Calculated properties

| Compound | Space group | System | Theory | Remark | Result | experiment |
|---|---|---|---|---|---|---|
| Ca2CuO3 | Immm, orthorhombic | - | MS2 | - | a-axis length 3.251 Å; unit-cell parameter b 3.782 Å; unit cell dimension c 12.127 Å | a = 3.259, b = 3.779, c = 12.239 Å (diffraction, on the paper's own axes) |
| CdI2-type VCl2 | P-3m1, trigonal | - | HSE06 | - | a-axis length 3.605 Å; unit cell dimension c 6.760 Å | a = 3.6, c = 5.83 Å (CdI2 type, X-ray powder diffraction) |
| ferroelectric LiNbO3 | R3c | - | r²SCANh | - | a-axis length 5.124 Å; unit cell dimension c 13.841 Å | a = 5.147, c = 13.856 Å (trigonal R3c, 298 K) |
| TiB | Pnma | -1.2% biaxial strain in the (010) plane | r²SCAN | - | a-axis length 6.031 Å; unit-cell parameter b 3.057 Å; unit cell dimension c 4.501 Å; mass density 4.696 g/cm3; nearest-neighbor distance averaged over all atoms 2.073 Å; shortest center-to-vertex distance in the Ti coordination polyhedron 2.331 Å | TiB (Pnma): a = 6.14, c = 4.57 Å (polycrystal, Debye-Scherrer X-ray powder diffraction, on the paper's own axes); unstrained TiB (orthorhombic, Pnma): density = 4.56 g/cm³ (theoretical density) |
| D024 TiPd3 | P63/mmc | - | r²SCAN | - | a-axis length 5.506 Å; unit cell dimension c 8.993 Å | a = 5.49, c = 8.98 Å (DO24) |
| Pb5STe4 | C2/m, monoclinic | Na replacing Pb (next to 6 Te), on 1 of 15 sublattice sites | r²SCAN | doubtful: the k-mesh, or the interpolation on it, may be too coarse | a-axis length 15.06 Å; unit-cell parameter b 4.532 Å; unit cell dimension c 11.04 Å | - |
| BaCu4As2 | R-3m, rhombohedral | S replacing As, on 1 of 8 sublattice sites | r²SCAN | - | a-axis length 4.170 Å; unit cell dimension c 24.76 Å; average distance from the dopant site to its 7 nearest neighbors 2.688 Å; change in average atomic volume -0.653 % | - |
| TlHCl2 | P21/m, monoclinic | - | r²SCAN+rVV10 | - | a-axis length 4.740 Å; unit-cell parameter b 4.497 Å; unit cell dimension c 9.376 Å | - |
| V2O3 | C2/m, monoclinic | - | r²SCAN | - | a-axis length 10.88 Å; unit-cell parameter b 2.746 Å; unit cell dimension c 6.825 Å; mass density 5.207 g/cm3; nearest-neighbor distance averaged over all atoms 1.898 Å; β angle of the conventional unit cell 110.4 degrees | V2O3 (corundum, R-3c): density = 4.87 g/cm³ (given as specific gravity) |
| Pt2Al3 | P-3m1 | - | LAK | - | a-axis length 4.230 Å; unit cell dimension c 5.215 Å | a = 4.209 Å (hexagonal) |
| SrFeCr2O8 | P-3m1 | -2% uniaxial strain along [11-20] | r²SCAN | - | a-axis length 5.419 Å; unit cell dimension c 6.787 Å; mass density 3.669 g/cm3; nearest-neighbor distance averaged over all atoms 1.753 Å; shortest center-to-vertex distance in the O coordination polyhedron 1.623 Å; maximum distance from O to its first-shell neighbors 1.666 Å | - |